DFT results

PBEsol gives the Ag2LaLiP2(10-10) surface (P-3m1) (14.8 Å film) a work function Φ of 4.54 eV.
r2SCAN+rVV10 predicts that AlB2-type YB2 (P6/mmm) has a cell volume per atom of 12.1 Å^3/atom. In experiments on it, the volume is 12.12 Å³/atom (diffraction).
r2SCAN+rVV10 gives MgK2GeTe4 (I-42m) a mean energy of the filled tellurium 5s states measured from the valence band edge of -10.12 eV, a Te 5p orbital occupancy per atom of 4.8 and a mean energy of the filled tellurium 5p states measured from the valence band edge of -1.52 eV.
HSE06 + spin-orbit coupling gives SrP (P-62m) an intrinsic Seebeck coefficient at 600 K of -357 μV/K and an intrinsic Seebeck coefficient at 900 K of -245 μV/K.
r2SCAN predicts that Pt3PdS8 (C2/m) has a cell volume per atom of 18.0 Å^3/atom.
r2SCAN with HSE06 band edges gives 6H-SiC(0001) covered by AuAl2 (remark: this method failed its lab check) an n-type SBH of 1.61 eV and a p-type SBH of 1.30 eV.
r2SCAN gives SnRuY2C (P4/mmm) a tin electric field gradient (Vzz) of -15.1 ×10²¹ V/m², an asymmetry parameter η of the Sn EFG tensor of 0.00, a carbon electric field gradient (Vzz) of -2.87 ×10²¹ V/m² and an asymmetry parameter η of the C EFG tensor of 0.00.
r2SCAN gives the TaSnS2(10-11) surface (P6_3/mmc) (terminated by a half layer of Sn, with S beneath) a γ_surf of 1.07 J m-2.
r2SCAN+rVV10 gives scandium sesquitelluride (R-3c) a directionally averaged hole effective mass (harmonic mean) of 0.186 m_0.
mBJ gives SnAg2S2Te (Cmc2_1) a directionally averaged hole effective mass (harmonic mean) of 0.389 m_0.
r2SCAN+rVV10 gives C8H4CuN2O4 (Pnma) an average Bader volume of Cu of 10.0 Å^3, an average Bader volume of C of 8.4 Å^3, an average Bader volume of O of 16.3 Å^3, an average Bader volume of N of 11.9 Å^3 and an average Bader volume of H of 5.0 Å^3.
r2SCAN gives CoV6As (Pm-3) a DOS at the Fermi level of 1.14 per eV per atom.
r2SCAN + spin-orbit coupling gives holes in ScBiAg2S4 (P2/m) (remark: The undoped crystal's own electrons and holes change the coefficient by 10 μV/K or more up to 10¹⁸ per cm³ at 900 K, and the second set's often at heavier doping and lower temperature too. Those values hang on the gap, and on giving electrons and holes the same relaxation time. r2SCAN usually makes a gap too narrow. HSE06 gives these bands a gap of 1.15 eV) a Seebeck coefficient S at T = 900 K and doping concentration 1e+18 cm⁻³ of 507 μV/K, a Seebeck coefficient S at T = 900 K and doping concentration 1e+19 cm⁻³ of 449 μV/K, a Seebeck coefficient S at T = 900 K and doping concentration 1e+20 cm⁻³ of 272 μV/K and a Seebeck coefficient S at T = 900 K and doping concentration 1e+21 cm⁻³ of 114 μV/K.
BEEF-vdW gives Al4AsSb3 (P3m1) an electron band mass of 0.09 m_0.
r2SCAN gives Sn4GaPd3Ba2 (P-4m2) an interband contribution to ε2 at 3 eV of 7.6 and an interband contribution to ε2 at 5 eV of 6.1.
r2SCAN shifted to the HSE06 gap gives orthorhombic tin(II) tungstate a refractive index extrapolated to infinite wavelength of 2.50, an ion-clamped dielectric constant of 6.24, an index of refraction at 589 nm of 2.76, an optical birefringence (λ → ∞) of 0.221, a birefringence value (Δn) at λ = 589 nm of 0.345 and an absorption threshold for vertical transitions at α = 1 μm⁻¹ of 2.24 eV.